First-principles data

formula; space group; case; functional; remark; result; experiment
W2Sc2C3; C2/m, no. 12; -; Eliashberg theory (on r²SCAN's linear response, with PBEsol's spin-orbit correction); -; "r2SCAN electronic specific heat coefficient γ, including any spin-orbit correction 5.96 mJ/(mol K²); anisotropic Eliashberg Tc with the r2SCAN functional (incl. SOC correction, if any) 0.0 K; electron-phonon interaction constant λ 0.33; isotropic Migdal–Eliashberg critical temperature 0.0 K; electron–phonon coupling constant times mean square phonon energy (r2SCAN, including any spin–orbit correction) 639 meV²; Allen-Dynes logarithmic average frequency ω_ln (r2SCAN, any SOC correction included) 27.0 meV"; -
MgCaS2; P4/mmm, no. 123; -; r²SCAN shifted to the HSE06 gap; -; "direct absorption onset at α = 1 μm⁻¹ 3.34 eV; calculated E_onset − E_g 0.20 eV; direct absorption onset at α = 10 μm⁻¹ 4.54 eV; optical absorption coefficient for vertical transitions at a wavelength of 589 nm 0.00 per μm; ideal solar cell efficiency η (thickness L = 0.5 μm, direct absorption) 1.8 %"; -
IrRhBaB2; I-4m2, no. 119; -; r2SCAN meta-GGA; -; "average partial charge on barium by Bader partitioning 1.30 e; average partial charge on rhodium by Bader partitioning -0.34 e; average partial charge on iridium by Bader partitioning -0.69 e; average partial charge on boron by Bader partitioning -0.13 e"; -
EuPb2AtF5; P4/nmm, no. 129; -; r2SCAN meta-GGA; -; "average partial charge on lead by Bader partitioning 1.44 e; average partial charge on europium by Bader partitioning 1.77 e; average partial charge on astatine by Bader partitioning -0.62 e; average partial charge on fluorine by Bader partitioning -0.81 e"; -
Bi2WO6; Aea2; -2.25% uniaxial strain along [010]; r2SCAN meta-GGA; without LO-TO splitting; maximum zone-center phonon frequency (no LO-TO splitting) 988 1/cm; unstrained Bi2WO6 (orthorhombic Aurivillius, Pca21): highest zone-centre phonon = 816 cm⁻¹ (powder, 300 K, Raman)
bismuth selenide; C2/m, no. 12; -; r²SCAN+rVV10; -; "m_e* at 6° from a 0.13 m0; electron mass parallel to the b-axis 0.20 m0; m_e* (6° from c*) 0.70 m0"; Bi2Se3 (R-3m): electron mass = 0.145 m_e (in the basal plane, 10 K, terahertz Kerr angle and reflectance in magnetic field)
Sc5N4; R-3m; -; r2SCAN meta-GGA; -; "λ at the reflectance dip 550 nm; minimum reflectance of the dip 13 %"; -
TaPt5Mg5CuLa12O36; P-1, no. 2; -; an optimally tuned hybrid with spin-orbit coupling; -; calculated VBM–CBM gap 2.48 eV; -